Compound, Symmetry, Case, Method, Remark, Calculated Eg [eV], measured
Zn3Cd4S5Te2, No. 160, at a pressure of 4.5 GPa, r2SCAN+D3(BJ), -, 0.00, -
AgP2, No. 14, "(100) biaxial strain, ε∥ = +2%, ε⊥ = 0", GW (G0W0 from r2SCAN), -, 1.12, -
SnZn5Sc6, No. 65, -, DFT (r2SCAN), -, 0.00, -
RbCsS2, No. 62, -, hybrid DFT (HSE06), -, 2.75, -
Al3AuCa3Ge2, No. 189, -, DFT (r2SCAN), -, 0.00, -
Ta2CSe2, No. 166, -, hybrid DFT (HSE06), -, 0.00, -
Cs2PbCdF6, Fm-3m, -, hybrid DFT (HSE06), -, 5.22, -
InCa3As3, No. 62, -, hybrid DFT (HSE06), -, 1.36, -
Sc3Cu2CsTe6, No. 12, -, hybrid DFT (HSE06), -, 0.64, -
ReF7, No. 2, -, hybrid DFT (HSE06), -, 4.36, -
Pd4TiHf, No. 131, -, OFR2, -, 0.00, -
Sn12Zn2K4Ge9, No. 131, -, hybrid DFT (HSE06), -, 0.62, -
Ga3Al3Ni4V2, No. 139, -, rVV10, -, 0.00, -
C34H30N4O12, No. 2, -, r2SCAN+rVV10, -, 1.84, -
SrCeMoN4, P21/m, -, hybrid DFT (HSE06), -, 2.27, -
LaSO(110), No. 64, 5.4 Å thick film, PBEsol+D3(BJ), -, 2.17, "bulk LaSO (Cmce): band gap = 2.56 eV (powder, diffuse reflectance)"
4Hc-TaSe2, -, -, DFT (LDA), -, 0.00, "TaSe2 (P63/mmc): band gap = 0 eV (a metal, no gap)"
AgF3, C2/c, start: r²SCAN, GW (G0W0 from r2SCAN), -, 1.41, -
C10H8N6, P21/c, -, hybrid DFT (HSE06), -, 3.85, -
Cd2SnS2Te, P3m1, on the lattice of Pb2SnS2Te, DFT-PBEsol, doubtful: the gap is so narrow that the bands may be crossed or inverted, 0.04, -
ZrCuKTeSe2, No. 63, -, hybrid DFT (HSE06), -, 0.43, -
Al3TeSe2, No. 12, -, HSE06+D3, -, 2.42, -
Eu2CaTeO6, No. 148, -, hybrid DFT (HSE06), -, 1.86, -
ZnAuCs2O, No. 11, -, hybrid DFT (HSE06), -, 0.00, -
La4P2I3, P-3m1, -, r2SCAN+D4, -, 0.00, -
sulvanite NbCu3Se4, -, at the r²SCAN equilibrium geometry, HISS, -, 2.45, "optical gap = 2.17 eV (from a Tauc plot for direct transitions, at an unstated temperature, by diffuse reflectance, on a powder)"
PbTi2O5, Pmmn, -, GW (G0W0 from r2SCAN), -, 4.39, -
VZn3O5, No. 29, -, r2SCAN+U, -, 0.72, -
Ni2Co6Ru, No. 71, -, GAM, -, 0.00, -
PaYO4, No. 141, -, hybrid DFT (HSE06), -, 4.49, -
K6H4S, No. 63, -, hybrid DFT (HSE06), -, 3.46, -
Sn2InAg, No. 123, "[100], [001] shear strain component = +4.5%", r2SCAN+SOC, -, 0.00, -